Calculated properties

Experiment gives Cr (Im-3m) a C44 of 99 GPa (bcc, 298 K). When α-Cr is calculated with optB86b-vdW, the elastic constant C33 is 479 GPa, the elastic constant C44 is 100 GPa and the elastic constant C66 is 100 GPa. We ran r²SCAN+rVV10 on jadarite (NaLiHSiB3O8) and found that its elastic constant C33 is 134 GPa, its elastic constant C44 is 35.8 GPa and its elastic constant C66 is 31.2 GPa. We ran r²SCAN on BaMgAsH [#129] and found that its elastic constant C33 is 46.35 GPa, its elastic constant C44 is 29.25 GPa, its Poisson's ratio (Voigt–Reuss–Hill average) is 0.219, its longitudinal acoustic velocity (polycrystalline average) is 4.223 km s⁻¹, its transverse elastic wave velocity in the polycrystal is 2.532 km s⁻¹ and its Debye temperature from elastic constants is 292.6 K. In the lab, Ca3Cr2Si3O12 (Ia-3d) shows a C44 of 84 GPa (uvarovite, garnet, single crystal, 298 K). When Ca3Cr2Si3O12 garnet is calculated with r²SCAN+D4, the elastic constant C33 is 316 GPa, the elastic constant C44 is 87.1 GPa and the elastic constant C66 is 87.1 GPa. We ran r²SCANh on MgAgAs-type HfNiSn and found that its elastic constant C33 is 273 GPa, its elastic constant C44 is 84.6 GPa and its elastic constant C66 is 84.6 GPa. We ran PBEsol on Ca3SrTa2O9 [#176] and found that its elastic constant C33 is 126.0 GPa, its elastic constant C44 is 41.14 GPa, its maximum zone-centre vibrational frequency of the computational cell is 800.6 1/cm, its Poisson's ratio (Voigt–Reuss–Hill average) is 0.303, its longitudinal acoustic velocity (polycrystalline average) is 5.425 km s⁻¹ and its transverse elastic wave velocity in the polycrystal is 2.885 km s⁻¹. When CaPtSiGe2 [#107] is calculated with PBEsol, the elastic constant C33 is 147.9 GPa, the elastic constant C44 is 38.70 GPa, the Poisson's ratio (Voigt–Reuss–Hill average) is 0.350, the longitudinal acoustic velocity (polycrystalline average) is 4.448 km s⁻¹, the transverse elastic wave velocity in the polycrystal is 2.136 km s⁻¹ and the Debye temperature from elastic constants is 269.1 K. Experiment gives LaAlO3 (R-3c) a C33 of 411 GPa (Brillouin scattering and ultrasound), a C44 of 121 GPa (Brillouin scattering and ultrasound) and a C66 of 93 GPa (Brillouin scattering and ultrasound). When rhombohedral LaAlO3 is calculated with r²SCAN+D4, the elastic constant C33 is 413 GPa, the elastic constant C44 is 125 GPa and the elastic constant C66 is 109 GPa.